First-principles data

Experiment gives GeO2 (P42/mnm) an electronic permittivity of 4.1 (in the basal plane) and a refractive index of 2.016 (crystalline, 6-coordinated Ge, at 589 nm, mean over crystal directions if anisotropic). Experiment gives GeO2 (hexagonal, P3121) a size of the birefringence of 0.04. tetragonal GeO$_2$ was studied in HSE06, where its electronic contribution to the dielectric constant equals 3.85, its index of refraction equals 1.96, its linear birefringence equals 0.084, its sub-bandgap reflectance equals 0.106 and its electronic polarizability α$_e$ equals 3.25 Å³ per formula unit. Within r2SCAN+rVV10, RbAuBr$_2$ (R-3m) is found to have an E$_{form}$ of -0.93 eV per atom.